Calculated properties

According to PET-OMAD-S (machine-learned potential), tetragonal ordered Zn0.5Cd0.5Te (space group P-4m2, No. 115) has a vt (polycrystal) of 1.767 km s⁻¹ and a Debye temperature derived from elastic moduli of 187.4 K.
At the r2SCAN meta-GGA level, cubic LiCrS2 (space group Fd-3m, No. 227) shows a formation energy per atom of -1.3 eV per atom.
In the lab, LaNi2Al3 (Cmcm) shows a volume of 17.06 Å³/atom (diffraction). According to r2SCAN meta-GGA, orthorhombic LaNi2Al3 (space group Cmcm, No. 63) has a volume per atom of 17 Å³/atom.
According to DFT (PBEsol), tetragonal TiVB2 (space group P4/mmm, No. 123) (in the TiVC2 lattice) (remark: without LO-TO splitting) has a top zone-centre optical mode of 788 cm-1.
At the r2SCAN+rVV10 level, monoclinic ZrSn6F16 (space group C2/c, No. 15) shows a volume per atom of 16 Å³/atom.
At the r2SCAN+rVV10, averaged at 300 K level, rhombohedral CaAl2As2 (space group R-3m, No. 166) shows a mean hole effective mass mh* of 0.22 mₑ.
According to DFT (PBE), a tetragonal BaRh2B2(001) slab (space group I4/mmm, No. 139) (another cut of the same face) has a surface energy σ of 1.0 J m⁻².
Experimentally, GeP (I4mm) has a density of 4.9 g/cm³ (tetragonal high-pressure phase (distorted NaCl), quenched, X-ray density). According to r2SCAN meta-GGA, tetragonal germanium monophosphide (space group I4mm, No. 107) has a mass density of 4.81 g/cm³, a formation energy ΔEcp relative to the most competing phases of 102 meV/atom, a crystal binding energy relative to isolated atoms of 3.55 eV per atom and a DOS at EF of 0.20 per eV per atom.
According to r2SCAN meta-GGA, monoclinic ScOs2O6 (space group P2_1/c, No. 14) has a mass density of 8.70 g/cm³, a crystal binding energy relative to isolated atoms of 6.00 eV per atom and a DOS at EF of 0.304 per eV per atom.
At the r2SCAN meta-GGA level, tetragonal BaCuSe2 (space group P4/nmm, No. 129) shows a volume per atom of 25 Å³/atom.
According to r2SCAN meta-GGA, WC-type niobium mononitride has a lowest Γ-point phonon frequency excluding acoustic modes (imaginary reported as negative) of 520.0 cm-1.
At the HSE06 hybrid DFT level, monoclinic Ba2SbTe (space group P2_1/c, No. 14) shows a computed Eg^dir of 1.36 eV.
At the r2SCAN meta-GGA level, tetragonal Zr2VGe3Sb3 (space group P4/nmm, No. 129) shows a mass density of 7.57 g/cm³, a formation energy ΔEcp relative to the most competing phases of 46 meV/atom, a crystal binding energy relative to isolated atoms of 4.39 eV per atom and a DOS at EF of 0.34 per eV per atom.
At the DFT (PBE) level, TmPd4In3 (space group P4/mmm) (remark: 4f moments left out) shows a magnetization M of 0.0 Bohr magnetons per atom.
At the r2SCAN meta-GGA level, D022 titanium trialuminide (space group I4/mmm, No. 139) shows a volume per atom of 16 Å³/atom.
According to r2SCAN+rVV10, orthorhombic barium disilicate (space group Pmn2_1, No. 31) has a magnetization M of 0.0 Bohr magnetons per atom.
According to r2SCAN meta-GGA, orthorhombic vanadium(II) oxide (space group Cmcm, No. 63) has a maximum magnetic moment on an individual atom of 1.97 Bohr magnetons, a spontaneous magnetization of 0.00 T and an energy by which FM order is favored over the best competing order of -501 meV per magnetic atom.
At the HSE06 hybrid DFT level, LiScS2 (space group P2/m) shows a computed Eg^dir of 2.23 eV.
According to r2SCAN meta-GGA, TiAl2 (space group Fd-3m) has a computed band gap Eg of 0.0 eV.
At the vdW-DF3-opt2 level, rhombohedral zirconium diphosphate (space group R-3, No. 148) shows a maximum zone-center phonon frequency without the nonanalytic correction of 1143 cm-1 and a position of the strongest Raman peak between 700 and 1400 cm⁻¹ of 1052 cm-1.
When Li2CuO2 (Immm) is measured, the ordered moment is 0.96 μB (orthorhombic Immm, for Cu, powder neutron diffraction) and the saturation moment per atom is 0.198 μB (single crystal, in a saturating field, 1.45 K, pulsed-field magnetization to 60 T). According to HSE06 hybrid DFT, Li2CuO2 (space group Immm) has a maximum magnetic moment on an individual atom of 0.71 Bohr magnetons, a spontaneous magnetization of 0.00 T and an energy by which FM order is favored over the best competing order of -1 meV per magnetic atom.
At the GW (G₀W₀@r2SCAN) level, beta-Na2S2 (space group P63/mmc) shows a computed band gap Eg of 3.5 eV.
At the RPBE level, monoclinic HfSnS2Se2 (space group P2/m, No. 10) ((100) biaxial strain, ε∥ = +1%, ε⊥ = 0) shows a computed band gap Eg of 0.0 eV.
At the r2SCAN meta-GGA level, Sr2HfZrO6 (space group Fm-3m) shows a volume per atom of 14 Å³/atom.
At the HSE06 hybrid DFT level, tetragonal terbium orthoniobate (space group I4_1/amd, No. 141) (remark: 4f levels left out) shows a computed band gap Eg of 5.8 eV.
At the r2SCAN+rVV10 level, rhombohedral CsPaF6 (space group R-3, No. 148) shows a volume per atom of 18 Å³/atom.
According to r2SCAN+rVV10, orthorhombic Cs2PtBi2 (space group Cmcm, No. 63) (spin-restricted) has a computed band gap Eg of 0.6 eV.
At the r2SCAN meta-GGA level, trigonal Th2N2Se (space group P-3m1, No. 164) (temperature: 300) shows a 4ph scattering rate Γ_4ph normalised by the total rate for heat-carrying modes at 300 K (BTE with r2SCAN force constants) of 6 % and a MFP below which phonons contribute 50% of κ_lat at 300 K (r²SCAN, BTE) of 59.4 nm.
According to a learned potential, harmonic, on a structure that the potential relaxed and DFT didn't, Zr3Ru3As2P (space group P-62m) has a wavenumber of the lowest-lying q = 0 optical phonon computed with an ML potential (negative for an unstable mode) of 65 cm-1, a maximum phonon frequency at Γ from a machine-learned interatomic potential (no NAC) of 344 cm-1, a lowest vibrational wavenumber among modes that double the unit cell (machine-learned force field, negative when imaginary) of 52 cm-1, a frequency of the most unstable phonon mode with a machine-learned interatomic potential (negative, or 0 if all modes are stable) of 0 cm-1, a maximum phonon frequency (machine-learning potential) of 366 cm-1 and a ⟨ωph⟩ (ML potential) of 191 cm-1.
In the lab, SnS (Pnma) shows a formation enthalpy of -100 kJ/mol (298 K). At the r2SCAN+rVV10 level, SnS (space group I41/amd) shows a formation energy per atom of -0.5 eV per atom.
According to PET-OMat-S (machine-learned potential), IrIn (space group Pm-3m) (+2% biaxial strain in the (001) plane) has a strain energy Es of 2.590 meV/atom and an average of the two in-plane principal stresses (tension taken as positive) of 2.384 GPa.
According to r2SCAN meta-GGA, tetragonal Ba8NiSi (space group P4/nmm, No. 129) has a formation energy per atom of -0.2 eV per atom.